monoclinic C8H8N6NiS2 (space group P21/c) / r2SCAN+rVV10 / effective density of valence states at 300 K: 2.8e+20 per cm³ / distance to the next valence band of its spin: 0.00 eV / distance to the valence top of the other spin: 0.33 eV
trigonal Mg4V2O9 (space group P-3c1), (0001) facet / r2SCAN+U / surface energy: 1.00 J/m²
COTe (space group R3m), at 2 GPa / HSE06+BSE / binding energy of the lowest direct exciton: 1.650 eV / energy of the lowest bright exciton: 2.063 eV
cubic AlAs(110) grown on tetragonal ZnSnAs2(110) / r2SCAN+rVV10 / work of separation: 1.73 J/m² / shortest distance across: 2.45 Å / interface dipole: -0.01 eV
tetragonal LaIrSi3 (space group I4mm) / r2SCAN / mean interband ε2 from 800 to 2500 nm: 27
tetragonal MgVSiO4 (space group P4122) / r2SCAN / bulk modulus: 197 GPa
orthorhombic SrScO(BO3) (space group Pnma), temperature: 600 K / r2SCAN / median free path (heat carriers): 9.0 nm / median speed (heat carriers): 3.1 km/s / median lifetime (heat carriers): 3.0 ps
monoclinic Pr2(HPO3)3·H2O (space group P21/c), C(O) center, 4e Wyckoff site, (x, y, z) = (0.34, 0.12, 0.8) / r2SCAN with HSE06 band edges / unpaired electrons (charge +4): 0.00 / unpaired electrons (charge +2): 0.00 / unpaired electrons (charge +1): 1 / unpaired electrons (charge 0): 0.00 / unpaired electrons (charge -2): 0.00
hexagonal SmRu3B2 (space group P6/mmm) / r2SCAN / bulk modulus: 233 GPa
orthorhombic Cu2CdSnSe2S2 (space group Fmm2) / r2SCAN with spin–orbit coupling (remark: The undoped crystal's own electrons and holes change the coefficient by 10 μV/K or more up to 10¹⁸ per cm³ at 300 K, up to 10¹⁹ at 600 K and up to 10²⁰ at 900 K, and the second set's often at heavier doping and lower temperature too. Those values, of which some even have their sign reversed, hang on the gap, and on giving electrons and holes the same relaxation time. r2SCAN usually makes a gap too narrow. HSE06 gives these bands a gap of 0.82 eV) / undoped conductivity over relaxation time (a, 300 K): 0.042 ×10¹⁸ per Ω m s / undoped conductivity over relaxation time (a, 600 K): 0.60 ×10¹⁸ per Ω m s / undoped conductivity over relaxation time (a, 900 K): 1.8 ×10¹⁸ per Ω m s / undoped conductivity over relaxation time (b, 300 K): 0.043 ×10¹⁸ per Ω m s / undoped conductivity over relaxation time (b, 600 K): 0.60 ×10¹⁸ per Ω m s / undoped conductivity over relaxation time (b, 900 K): 1.8 ×10¹⁸ per Ω m s
tetragonal LiZnInP2 (space group P-4m2), temperature: 300, mass of: Li, mass: 63.5 / Boltzmann equation in r2SCAN, with Li's mass set to 63.5 / share of the lattice thermal conductivity that is tunnelling between modes at 300 K by the Boltzmann equation in r2SCAN, with one element's mass changed: 0.71 % / share of the heat-carrying phonons' scattering that is by four-phonon collisions at 300 K by the Boltzmann equation in r2SCAN, with one element's mass changed: 9.2 % / free path beyond which half of the heat is carried at 300 K by the Boltzmann equation in r2SCAN, with one element's mass changed: 76.5 nm / lattice thermal conductivity along a at 300 K by the Boltzmann equation in r2SCAN, with one element's mass changed: 8.79 W/(m K) / lattice thermal conductivity along b at 300 K by the Boltzmann equation in r2SCAN, with one element's mass changed: 8.79 W/(m K) / lattice thermal conductivity along c at 300 K by the Boltzmann equation in r2SCAN, with one element's mass changed: 7.21 W/(m K)
monoclinic CuGa2Cl8 (space group P21/c) / r2SCAN+rVV10 / rms displacement along one axis at 0 K (Cu): 0.057 Å / rms displacement along one axis at 0 K (Ga): 0.052 Å / rms displacement along one axis at 0 K (Cl): 0.067 Å
La3YP4 (space group P2/c) / HSE06 / calculated band gap: 0.00 eV
C6N4 (space group P21/c), +1.6% biaxial strain in the (010) plane, other dimensions held / DD-RSH-CAM / calculated smallest direct gap: 4.680 eV
hexagonal Ba2Co3Rh3Pb4 (space group P6/mmm), SL with (m, n) = (1, 1) / LDA (VWN) (remark: doubtful) / net moment: 0.07 μB per atom
orthorhombic MnCo (space group Imma) / r2SCAN / volume: 12.4 Å³ per atom
hexagonal PrAuIn (space group P-62m) / r2SCAN / resistivity at 300 K: 49.0 μΩ cm
orthorhombic V14WFe (space group Cmmm) / r2SCAN / sizes of spin moments (with spin-orbit coupling, W): 0.15 μB / sizes of spin moments (with spin-orbit coupling, Fe): 1.77 μB / net spin moment (with spin-orbit coupling): 2.78 μB per formula unit
tetragonal SrNi4Ga2 (space group I4/mcm) / r2SCAN / electrons per atom (filled shells, Ni 3d): 8.9 / band centre from the Fermi level (filled shells, Ni 3d): -1.77 eV / electrons per atom (filled shells, Ga 4s): 1.4 / band centre from the Fermi level (filled shells, Ga 4s): -7.02 eV / electrons per atom (filled shells, Ga 4p): 2.6 / band centre from the Fermi level (filled shells, Ga 4p): -3.18 eV
Al–Si–O glass (25 at.% Al, 12.5 at.% Si and 62.5 at.% O), H(O) center, avg. over sites / HSE06 (remark: this method missed its lab check; a learned potential made the glass; HSE06 spreads holes too much in silica; only 3 of 6 sites gave a value; often inside a band) / vertical level above valence band (charge 0 to -1): 6.22 eV / vertical level below conduction band (charge 0 to -1): -0.47 eV
triclinic MgWO4 (space group P-1) / HSE06 / calculated band gap: 6.38 eV [measured: MgWO4 (wolframite, monoclinic, P2/c): band gap 4.06 eV]
monoclinic B3AlN3As (space group Cm) / HISS (remark: without LO-TO splitting) / top optical phonon: 1039 cm⁻¹
Mg2InPN4 (space group Pmn21), In on Mg's site / DD-RSH-CAM / transition level above valence band (+1/0): 3.86 eV / transition level below conduction band (+1/0): 0.05 eV
tetragonal ZrPt3 (space group I4/mmm) / SevenNet-0 (machine-learned potential) / bulk modulus: 208 GPa